DFT results

With r2SCAN+rVV10, we obtain for melt-quenched amorphous Si₀.₅₂Ba₀.₃B₀.₁₈O₁.₆₁ (remark: a learned potential made the glass) a vL of 4.17 km/s and a S-wave velocity of 2.27 km/s. With revTPSS, we obtain for A15 niobium-germanium a vL of 5.70 km/s, a transverse acoustic velocity of 2.84 km/s and a Debye temperature of 370 K. Experimentally, it has a longitudinal speed of sound of 5.78 km/s (300 K), a transverse speed of sound of 2.9 km/s (300 K) and a Debye temperature of 302 K (calorimetric, low-temperature specific heat).